According to GW (G0W0@PBEsol), AlH3 (R-3c) (at 10 GPa) has a calculated energy gap of 4.53 eV. In the lab, AlH3 (R-3c) at ambient pressure shows an optical gap of 3.72 eV (powder, UV-vis diffuse reflectance absorption edge). At the r²SCAN+rVV10 level, GeSb2Se4 (R3m) shows a calculated energy gap of 0.27 eV. According to r²SCAN, B2 ScRu (Pm-3m) has a calculated energy gap of 0.00 eV. According to HSE, CrB-type YSi (Cmcm) (+3% biaxial strain in the (100) plane, other dimensions held) has a calculated energy gap of 0.00 eV. In the lab, unstrained YSi (Cmcm) shows a band gap of 0 eV (metallic, no gap). According to r²SCAN+D3(BJ)+SOC, CuGa$_4$Ir$_3$La$_2$ (P$\bar{4}$m2, No. 115) has a calculated energy gap of 0.00 eV. At the HSE level, BrH$_4$K$_5$ (R$\bar{3}$m, No. 166) shows a calculated energy gap of 4.63 eV. According to PBEsol+U, S$_2$SeZn$_3$ (R3m, No. 160) has a calculated energy gap of 1.91 eV. According to HSE, C$_2$H$_{12}$MoN$_6$O$_4$ (P2$_1$/m, No. 11) has a calculated energy gap of 5.70 eV. At the HSE level, SrTi(BO3)2 (R-3) shows a calculated energy gap of 4.83 eV. At the evGW@r²SCAN level, Bi$_3$O$_2$SbSe$_4$ (Cm, No. 8) shows a calculated energy gap of 1.56 eV. According to HSE, BaO$_6$W$_2$ (C2/m, No. 12) has a calculated energy gap of 1.80 eV. At the GGA-PBEsol level, MgSe$_2$Te$_3$Zn$_4$ (R3m, No. 160) shows a calculated energy gap of 0.62 eV. At the DSH level, Cl$_3$F (Cmc2$_1$, No. 36) (at 6 gigapascals) shows a calculated energy gap of 5.07 eV. According to HSE, K2NaCo(NO2)6 (Fm-3) has a calculated energy gap of 4.36 eV. At the HSE level, CmHCl2 (R3m) shows a calculated energy gap of 4.98 eV. At the r²SCAN0 level, CrC$_6$O$_6$ (hexacarbonylchromium(0)) (Pnma, No. 62) shows a calculated energy gap of 5.78 eV. According to DFT-LDA, ZrSe$_3$ (zirconium triselenide) (Cmcm, No. 63) has a calculated energy gap of 0.00 eV. When ZrSe3 (ZrSe3 type, P21/m) is measured, the optical gap is 1.2 eV (optical absorption). According to HSE, Br$_6$GeK$_4$ (P4/mnc, No. 128) has a calculated energy gap of 3.95 eV. At the r²SCAN+U level, Rb4YPu3O12 (Immm) shows a calculated energy gap of 1.25 eV. At the HSE level, Fr$_2$I$_6$LiSm (Fm$\bar{3}$m, No. 225) (remark: 4f levels left out) shows a calculated energy gap of 3.93 eV. According to vdW-DF-cx, S$_2$Se$_2$SnV (P$\bar{3}$m1, No. 164) has a calculated energy gap of 0.00 eV. At the r²SCAN level, BiS$_6$Y$_3$ (P2$_1$/m, No. 11) shows a calculated energy gap of 2.20 eV. At the DD-r²SCANH with spin-orbit coupling level, epsilon-silver vanadium oxide shows a calculated energy gap of 1.91 eV. Experiment gives Ag2V4O11 (C2/m) a band gap of 2.0 eV (nanostructure, diffuse reflectance). According to vdW-DF3-opt1, ClGaS (R3m, No. 160) (at the lattice parameters of AlSCl) has a calculated energy gap of 2.44 eV. At the r²SCAN+rVV10 level, Cl$_6$CsNbRb (P$\bar{3}$1c, No. 163) shows a calculated energy gap of 0.45 eV. At the rVV10 level, Hf2TiSe3Te3 (P3m1) (at 1 GPa) shows a calculated energy gap of 0.00 eV. According to GAM, Au$_4$In$_4$Se$_7$Te (Pm, No. 6) has a calculated energy gap of 1.11 eV. According to HSE, As$_2$BiInSe$_2$Te$_4$ (Pm, No. 6) (-1.5% equibiaxial strain in (001)) has a calculated energy gap of 0.46 eV. According to HSE, TiN (titanium(III) nitride) (R3m, No. 160) has a calculated energy gap of 0.00 eV. In experiments on TiN (phase not stated), the band gap is 0 eV (metallic, no gap). According to r²SCAN+U, Ba$_6$HgMn$_4$O$_{15}$ (R32, No. 155) has a calculated energy gap of 2.51 eV. At the HSE level, Cl$_6$Cs$_2$LiTl (Fm$\bar{3}$m, No. 225) shows a calculated energy gap of 2.97 eV. According to HSE, AgLi$_2$NbO$_{12}$Si$_4$ (P2$_1$, No. 4) has a calculated energy gap of 5.33 eV.